DFT-PBEsol gives HfNiSi2 in Pmm2 (at 20 GPa) a DOS within ~0.4 eV of EF of 0.388 states/eV per atom.
vdW-DF-C09 predicts that Ni3OsAl4 in Im-3m has a DOS within ~0.4 eV of EF of 0.412 states/eV per atom and an enthalpy of mixing ΔH_mix from the Pm-3m end members OsAl and NiAl of -12.91 meV atom⁻¹.
DFT-PBE gives a neutral Si vacancy in pyrite-type SiAs2 in Pa-3 (24-atom cell) a DOS within ~0.4 eV of EF of 0.368 states/eV per atom.
DFT-PBEsol gives TaV2B6 in R-3m a DOS within ~0.4 eV of EF of 0.426 states/eV per atom, a modulus of rigidity (Hill average) of 232.2 GPa, an aggregate Young's modulus Y (VRH) of 554.8 GPa, a highest zone-center phonon frequency of the computed cell of 930.4 cm-1, an enthalpy of mixing ΔH_mix from the P6/mmm end members TaB2 and VB2 of 21.68 meV atom⁻¹ and a Poisson's ratio (Hill) of 0.194.
DFT-PBEsol gives Mn2FePtNi12 in Pmmm (+1% biaxial strain in the (010) plane) a DOS within ~0.4 eV of EF of 1.134 states/eV per atom, a DOS spin polarization near EF of -27.35 %, a maximum local spin moment of 3.249 μB, a strain energy of 1.636 meV atom⁻¹ and an average in-plane normal stress (+ tensile, − compressive) of 2.324 GPa.
DFT-PBE gives MgPb3S4 in Pm-3m a DOS within ~0.4 eV of EF of 0.029 states/eV per atom.
LAK gives LuTiN2 in P4/mmm a DOS within ~0.4 eV of EF of 0.297 states/eV per atom.
DFT (LDA) predicts that Ru3Ir in Pm-3m has a DOS within ~0.4 eV of EF of 0.961 states/eV per atom.
DFT-PBEsol gives L12 MnPt3 in Pm-3m (spins alternating (001) planes) a DOS within ~0.4 eV of EF of 0.895 states/eV per atom, a maximum local spin moment of 3.559 μB and an energy relative to the FM-initialized state of 29.78 meV per Mn atom. Experimentally, MnPt3 (Pm-3m) has an ordered moment of 3.6 μB (for Mn, 77 K, neutron diffraction with magnetization).
WC gives Si6GeCSn4 in Pc (2 + 2 superlattice) a DOS within ~0.4 eV of EF of 0.257 states/eV per atom.
DFT-PBE predicts that lead on a lattice site in Bi-I (12.5% Pb) has a DOS within ~0.4 eV of EF of 0.436 states/eV per atom.
DFT-r2SCAN gives CaPdCoP2 in I-4m2 a DOS within ~0.4 eV of EF of 0.377 states/eV per atom and a maximum local spin moment of 1.487 μB.
LAK predicts that a neutral Hf vacancy in C14 HfAl2 in P63/mmc (36-atom cell) has a DOS within ~0.4 eV of EF of 0.314 states/eV per atom.
optB86b-vdW predicts that Pt has a DOS within ~0.4 eV of EF of 1.468 states/eV per atom.
DFT (LDA) predicts that ZrV3 in Fm-3m has a DOS within ~0.4 eV of EF of 1.720 states/eV per atom.
DFT-r2SCAN gives ScTi2B6 in R-3m a DOS within ~0.4 eV of EF of 0.189 states/eV per atom.
optB88-vdW gives MgHgTe10 in C2/m (at 2 GPa) a DOS within ~0.4 eV of EF of 0.357 states/eV per atom.
LDA+SOC predicts that Sc4CuAu3 in Im-3m has a DOS within ~0.4 eV of EF of 0.848 states/eV per atom.
DFT-PBE predicts that α-MoB2 in P6/mmm has a DOS within ~0.4 eV of EF of 0.493 states/eV per atom.
DFT-PBEsol gives a neutral H interstitial in diamond-cubic Ge in Fd-3m (54-atom cell) (remark: doubtful) a DOS within ~0.4 eV of EF of 0.083 states/eV per atom.
PW91 predicts that P substituting for Si in Ge2SiC in P3m1 (1 in 9) has a DOS within ~0.4 eV of EF of 0.185 states/eV per atom.
DFT (LDA) gives MoCrC2 in P63/mmc a DOS within ~0.4 eV of EF of 0.373 states/eV per atom.
DFT-r2SCAN gives arsenic substituting for sulfur (3-fold site) in Ge3C2S2 in P3 (1 in 8) a DOS within ~0.4 eV of EF of 0.087 states/eV per atom.
DFT-PBE gives a 2D sheet of HfZrTaSe6 a DOS within ~0.4 eV of EF of 0.325 states/eV per atom.